First-principles data

r2SCAN+U run on cubic IrMnBa2O6 [Fm-3m, cubic] finished: mean Bader basin volume V_Bader of Ba = 21.4 Å3, mean Bader basin volume V_Bader of Mn = 9.0 Å3, mean Bader basin volume V_Bader of Ir = 10.4 Å3, mean Bader basin volume V_Bader of O = 12.3 Å3
M08-SO run on cassiterite (SnO2), ε_biax = +2% in the (100) plane finished: computed E_gap = 5.90 eV; vs experiment: unstrained SnO2 (rutile, P42/mnm): band gap = 3.8 eV (powder, UV-vis-NIR diffuse reflectance)